First-principles data

K2ZnSiO4 in I-4 | LDA | formation energy from the elements: -2.4 eV per atom
smithsonite (ZnCO3) in R-3c | MACE-MPA-0 (machine-learned potential) | volume per atom: 10 A^3/atom [measured: volume 9.39 Å³/atom (diffraction)]
MoGeSi in #129 | GGA-PBEsol | formation energy from the elements: -0.4 eV per atom
NaLi2PdAg2 in #123 | GGA-PBEsol | formation energy from the elements: -0.2 eV per atom
Li2BaW2O8 in P-3 | r²SCAN | formation energy from the elements: -2.6 eV per atom
W3Re3Si2B in P-62m | r²SCAN | D_calc: 16.31 g cm⁻³ | cohesive energy: 7.01 eV per atom | DOS at the Fermi level: 0.66 per eV per atom
fluorite-type AuIn2, +3% (111) biaxial strain, out-of-plane dimension fixed | GGA-PBEsol | calculated band gap: 0.0 eV [measured: unstrained AuIn2 (Fm-3m): band gap 0 eV (a metal, no gap)]
ε-FeO(OH) in #31 | r²SCAN+U | largest altermagnetic splitting between spin-up and spin-down bands: 0.42 eV | mean altermagnetic band splitting: 0.085 eV | stabilization energy of the best altermagnetic state over the best non-altermagnetic state: 39.0 meV per magnetic atom